Simulation summary

According to HSE, AuCd4 in I4/mmm (remark: doubtful: it relaxed to a cell whose proportions differ from the given one's by over 8%) has a formation energy from the elements of -0.06 eV per atom.
At the HSE06 with spin–orbit coupling level, BiOSbSr₄ in I4mm, tetragonal shows a thermoelectric power of the undoped crystal at 600 K of -142 μV K⁻¹ and a thermoelectric power of the undoped crystal at 900 K of -117 μV K⁻¹.
According to MACE-MPA-0 (machine-learned potential), Ag₅Pt₂Rh in P3m1, trigonal has a cell volume per atom of 16.8 Å³/atom.
According to r²SCAN+rVV10 with HSE06 band edges, F-43m GaP(110) on P63mc AlN(11-20) has a barrier height for holes going from GaP to AlN of 2.16 eV and a barrier height for electrons going from AlN to GaP of -1.27 eV.
According to r²SCAN+rVV10, C₁₆H₁₅N₃OS in P1̄, triclinic has a carbon 2p occupation number per atom of 2.8, an occupied C 2p band center relative to the valence band maximum of -4.87 eV, a hydrogen 1s occupation number per atom of 0.7, an occupied H 1s band center relative to the valence band maximum of -5.65 eV, an oxygen 2p occupation number per atom of 4.3 and an occupied O 2p band center relative to the valence band maximum of -4.80 eV.
At the r²SCAN level, indium monosulfide in Pnnm, orthorhombic (temperature: 600 K) shows a κ_L along a of 1.5 W/m·K, a LTC along the b-axis of 3.1 W/m·K and a κ_ph ∥ c of 4.1 W/m·K.
At the r²SCAN+D3(BJ) level, Cu₂V₃ in I4/mmm, tetragonal (P = 6 GPa) shows a density of states within about 0.2 eV of the Fermi energy of 0.666 states/eV per atom.
According to r²SCAN, AlAm₃CoS₇ in P6₃, hexagonal has a cobalt 3d occupation number per atom of 7.7, a mean energy of the filled cobalt 3d states measured from the Fermi level of -2.05 eV, an aluminum 3p occupation number per atom of 1.6, an americium 6d occupation number per atom of 1.8, an americium 5f occupation number per atom of 6.5 and a mean energy of the filled americium 5f states measured from the Fermi level of -0.77 eV.
According to r²SCAN, C₂CaCrMn in I4̄m2, tetragonal has a distance between the nearest chromium and carbon atoms of 1.98 Å, a distance between the nearest manganese and carbon atoms of 1.98 Å and a distance between the nearest calcium and carbon atoms of 3.03 Å.
According to HSE, the point defect Cdᵢ in CdSe₂Zn in P3m1, trigonal (remark: further charges may be stable) has a double donor level (2+/+) above E_v of 1.68 eV, a double donor level (2+/+) below E_c of 0.07 eV, a donor level (+/0) above E_v of 1.73 eV and a donor level (+/0) below E_c of 0.02 eV.
At the DD-RSH-CAM level, the point defect V_O in diselenium pentoxide in P2₁/c, monoclinic (reduced coordinates (0.21, 0.61, 0.88), position 4e) (remark: From another starting structure this defect rearranged the whole cell, so a lower form exists, its energies are upper limits, and its levels may be wrong) shows a transition level (0/2−) above E_v of 4.35 eV and a transition level (0/2−) below E_c of 2.13 eV.
At the r²SCAN level, TiRu3P2 in Pmc21 shows a formation energy from the elements of -0.83 eV per atom.
According to r²SCAN, Ga₂Li in Cmmm, orthorhombic has a net magnetic moment μ of 0.00 Bohr magnetons per atom.
According to SevenNet-0+D3(BJ) (machine-learned potential), C₄H₆I₂N₂Zn in Cmcm, orthorhombic (P = 1 GPa) has a cell volume per atom of 14.5 Å³/atom. In experiments on C4H6I2N2Zn (Cmcm) at ambient pressure, the volume is 17.37 Å³/atom (220 K, diffraction).
At the r²SCAN level, zirconium monosulfide in P6₃/mmc, hexagonal shows an average volume of zirconium atoms by Bader partitioning of 14.6 Å3 and an average volume of sulfur atoms by Bader partitioning of 20.9 Å3.
At the r²SCAN+rVV10 level, ilmenite-type O₃SbTl shows an EFG V_zz (O) of -8.93 ×10²¹ V/m², a quadrupole asymmetry parameter for oxygen of 0.77, an absolute value of eQV_zz/h at the oxygen nucleus of 5.53 MHz and a highest NQR transition frequency for O of 1.52 MHz.
According to r²SCAN, BBa₂Ir₂Sn₂ in C2/m, monoclinic has a DOS at the Fermi level (SOC included) of 0.35 per eV per atom.
At the r²SCAN level, CuNi₂Ti in Pmmn, orthorhombic shows an interband contribution to ε_2 at 0.5 eV of 40, an interband contribution to ε_2 at 0.75 eV of 35, an interband contribution to ε_2 at 1 eV of 35, an interband contribution to ε_2 at 1.25 eV of 34, an interband contribution to ε_2 at 1.5 eV of 28 and an interband contribution to ε_2 at 2 eV of 30.
At the r²SCAN with HSE06 band edges level, the point defect Ti_Ta in Li₇O₆Ta in R3, rhombohedral shows a PL band width W(300 K) for electron capture by the 0 state of 0.78 eV.
According to DFT-LDA, TaNb5P6 in Amm2 (-2% biaxial strain in the (100) plane) has a cell volume per atom of 15.0 Å³/atom.
According to GGA-PBEsol, CrB-type GaNd has an elastic shear modulus of 18 GPa and a tensile modulus of 50 GPa.
According to HISS, Ag₂KPSe₄(100) surface in I4̄2m, tetragonal (film 3.4 angstroms in thickness) (remark: doubtful: it includes the strain energy of another functional's geometry) has a γ_surf of 0.17 J/m².
According to vdW-DF-cx, AuBr₅Li₄ in R3m, rhombohedral has a cell volume per atom of 26.7 Å³/atom.
At the r²SCAN level, B₄In₂Ir₅ in Cm, monoclinic shows an elastic constant C44 of 62.4 GPa, an elastic constant C66 of 51.1 GPa and an elastic constant C35 of -6.7 GPa.
At the r²SCAN+rVV10 shifted to the HSE06 gap level, CdC₅ONH₅Cl₂ in C2/c, monoclinic shows an index of refraction at 589 nm along a principal axis tilted 22° from a of 1.65, a refractive index n for 589 nm light polarised at 15° to the c axis of 1.85 and a refractive index along the b axis at 589 nm of 1.97.
At the r²SCAN+rVV10 level, Fm-3m AcH2(111) on Fm-3m NaBr(100), fit 3 shows a d_min (film–substrate) of 2.39 Å and a dipole-induced potential shift at the interface of 0.294 eV.
At the GGA-PBEsol level, BeHg₃S₄(100) surface in I4̄2m, tetragonal (film 8.4 angstroms in thickness) shows an E_vac − E_CBM of 5.28 eV.
According to HISS, the (100) surface of Al3B2As5 in I-4m2 (3.7 Å film) has an E_vac − E_CBM of 3.51 eV.
According to r²SCAN, As₂CdP₂Sn₂Zn in C2, monoclinic (+3% [001] uniaxial strain, lateral dimensions fixed) has a softest optical mode frequency at q = 0 (negative if unstable) of 63.67 cm-1.
According to r²SCAN+rVV10, Br₂CsGeI in P4/mmm, tetragonal has an EFG V_zz (Br) of 31.1 ×10²¹ V/m², a quadrupole asymmetry parameter for bromine of 0.02, an absolute value of eQV_zz/h at the bromine nucleus of 232 MHz and a highest NQR transition frequency for Br of 116 MHz.
According to r²SCAN+rVV10, AgAu₂Cl₉Tl₃ in P3̄m1, trigonal has a formation energy from the elements of -0.81 eV per atom.
According to rVV10, I₆Mg₂Zn in C2/m, monoclinic (cell parameters taken from Mg₂CdI₆) has a softest optical mode frequency at q = 0 (negative if unstable) of 30.28 cm-1.